DFT-PBEsol run on KTaB2O6 (Pmc2_1) (remark: without LO-TO splitting) finished: ω_max(Γ) = 1504 cm-1
DFT-r2SCAN run on TaP (P-6m2) (remark: doubtful) finished: ρ_ab (phonon-limited, 300 K) = 28.50 μΩ cm, e-ph resistivity at 300 K (I ∥ c) = 12.22 μΩ cm, electron-phonon coupling strength λ = 0.077, electronic MFP λ_e (T = 300 K) = 26.57 nm [experiment: TaP (I41md): resistivity 77.98 μΩ cm (single crystal, in the basal plane, 300 K, dc transport in a PPMS)]
SevenNet-0 (machine-learned potential) run on NbSiC (P4/nmm) finished: softest optical mode frequency at q = 0 (negative if unstable) = 41.43 cm-1
DFT-PBE run on Cs2EuMg2Te4 (Ibam) finished: magnetization M = 0.78 μB per atom
r2SCAN+U run on CaCo4O5 (Pna21) finished: E_f = -1.60 eV atom⁻¹
r2SCAN+rVV10 run on Cs2Al5F17 (Immm) finished: crystallographic density D_x = 3.58 g/cm^3, formation energy with respect to competing phases = 40 meV/atom, cohesive energy (E_coh) = 5.24 eV atom⁻¹
r2SCAN+rVV10 run on LaLuBiO2 (P4/mmm) finished: E_f = -2.90 eV atom⁻¹
DFT-PBEsol run on diamond cubic elemental silicon (Fd-3m) finished: computed energy gap = 0.46 eV [experiment: band gap 1.1 eV (crystalline)]
DFT-PBE run on CaAu (Pnma), (001) slab finished: specific surface energy = 0.64 J m-2
DFT-PBE run on RbAgHfTe3 (Cmcm) finished: E_f = -0.73 eV atom⁻¹
DFT-HSE06 run on Sr2PtO2 (I4/mmm) finished: magnetization M = 0.00 μB per atom
DFT-HSE06 run on ScSeI (Pmmn) finished: computed minimum direct band gap = 2.34 eV
DFT-HSE06 run on Tl2SrO2 (P-3m1) finished: computed energy gap = 2.48 eV
DFT-PBEsol run on ordered PbS0.5Se0.5 (R-3m), (11-20) slab, 10.6 Å slab finished: E_vac − E_F = 4.42 eV
DFT-PBEsol run on MgPdF6 (R-3) finished: Fröhlich polaron coupling constant α_e of conduction-band electrons = 5.56, Fröhlich α_h = 4.61, binding energy of the large hole polaron = 293.0 meV, high-frequency dielectric constant ε_∞ used in the polaron model = 2.98, static dielectric constant ε_0 in the Fröhlich polaron model = 5.3, average energy of the polar LO modes = 59 meV
HSE (25% exact exchange in Si, 33% in Ge) defect energies with mass action run on Ge, doped with 10^20.22 cm⁻³ Ga, grown at 900 °C (remark: in holes, at the solubility limit) finished: base-10 logarithm of the doping limit per cm³ = 20.72